DFT results

crystal; space group; case; method; remark; result; measured
LuB₂C₂ (101) surface; P4/mbm; outermost layer Lu, subsurface BC; r²SCAN; -; E_vac − EF 2.84 eV; -
CuTiO₃; Cc; -; r2SCAN+U; -; K0 162 GPa; -
HoPt; Pnma; -; r²SCAN; -; K0 117 GPa; -
zinc-blende InP; -; C–Be complex (C_P–Be_In); HSE; -; "binding energy of the complex (Fermi level in the middle of the gap, energy released on pairing) -0.63 eV; binding energy of the complex (Fermi level at the conduction band minimum, energy released on pairing) -0.63 eV; binding energy of the complex (neutral pair from neutral constituents, energy released on pairing) -0.17 eV"; -
YHOSe; P21/m; (010) surface, 9.9 Å film; HSE; -; surface energy γ 0.64 J/m²; -
NaTlCu2F8; I422; -; r2SCAN+U; -; magnitude of the spin contribution to the copper magnetic moment in the presence of SOC 0.79 μB; -
ScAu/diamond (111) metal-semiconductor junction; -; -; r²SCAN; -; interfacial energy σ 2.67 J/m²; -
Ga5Al3; C2/m; -; r²SCAN; -; "elastic constant C44 11.1 GPa; elastic constant C55 10.6 GPa; elastic constant C66 12.0 GPa; elastic constant C15 -1.2 GPa; elastic constant C25 -3.2 GPa; elastic constant C35 5.7 GPa"; -
C₄H₆PtS₆; P2₁/c; -; HSE; -; calculated band gap Eg 1.89 eV; -
tetragonal Fe₂B; -; -; revPBE; -; Fe spin magnetic moment ms 1.98 μB; ordered moment = 1.9 μB (tetragonal CuAl2-type, for Fe)
Sc₄Te₅Se; C2/m; 300 K; r2SCAN+rVV10; -; "grain-interior phonon thermal conductivity parallel to a at 100 nm grain size 1.5 W/mK; single-grain lattice thermal conductivity κl (b axis, 100 nm grain) 3.0 W/mK; intragranular κ_lat along the c axis (grain size 100 nm) 1.1 W/mK"; -
Sr2PtZn2; C2/m; -; r²SCAN; -; mean atomic volume 26.5 A^3/atom; -
Y₃Ag₃HfSe₈; R3̄m; -; r2SCAN+rVV10; -; "Hf NQCC (absolute value) 26.4 MHz; highest zero-field quadrupole resonance frequency of the Hf nuclei 5.66 MHz"; -
Ba₂Au₃GaSb₄; P4̄m2; -; r2SCAN+rVV10; -; "Re εr at 633 nm wavelength 2.5; ε2 at 633 nm 15"; -
brannerite-type MgV₂O₆; -; Dy-on-Mg substitution (Dy_Mg); r2SCAN with HSE06 band edges; further charges may be stable; "number of unpaired non-4f electrons (q = +1) 0.00; number of unpaired non-4f electrons (q = 0) 1"; -
β-InSe; -; Sb-on-Se substitution (Sb_Se); r2SCAN+rVV10 with HSE06 band edges; -; "unpaired-spin count for q = 0 1; unpaired-spin count for q = -1 0.00"; -
Li₂La₃CmSb₂O₁₂; P1; -; r²SCAN; -; "number of 2p electrons per oxygen atom in filled states 4.9; occupied O 2p band center relative to the valence band maximum -2.10 eV"; -
Mg₃BN₃; P4/mmm; -; r²SCAN; -; "ΔE_hull 65 meV atom⁻¹; E_coh 4.66 eV/atom; ρ 2.80 g/cm³"; Mg3BN3 (tetragonal, high-pressure phase): density = 2.8 g/cm³ (calculated from lattice parameters)
ScZn2Ge2; Cmcm; -; r²SCAN; -; "principal EFG component Vzz at the Sc site 0.49 ×10²¹ V/m²; electric field gradient asymmetry η at the scandium nucleus 0.07; Sc NQCC (absolute value) 2.61 MHz; highest zero-field quadrupole resonance frequency of the Sc nuclei 0.558 MHz"; -
HfZrS₃Se; Pm; +2% [001] uniaxial strain, lateral dimensions fixed; rVV10; -; "E_strain 3.631 meV atom⁻¹; σ (uniaxial, tension positive) 2.415 GPa"; -
BaAl2TeO6; C2/c; at 600 K; r²SCAN; -; "cubic-to-harmonic force ratio in percent at classical thermal displacements 22; 100 × τ_4ph⁻¹/τ_total⁻¹ for heat-carrying modes 21; coherence contribution to lattice thermal conductivity in percent 26"; -
Cu₃CdFeGaTa₂O₁₂; P1̄; -; r2SCAN+U; -; "ρ 7.75 g/cm³; energy above the lowest-energy combination of other phases 62 meV atom⁻¹"; -
V₈Mn (310) surface; I4/mmm; outermost layer a half-occupied layer of V₂Mn, subsurface 3 V; r²SCAN; -; mean tensile surface stress (τ11 + τ22)/2 0.7 N/m; -
HfZrNi₂; Amm2; -; r²SCAN; -; formation energy from the elements -0.48 eV/atom; -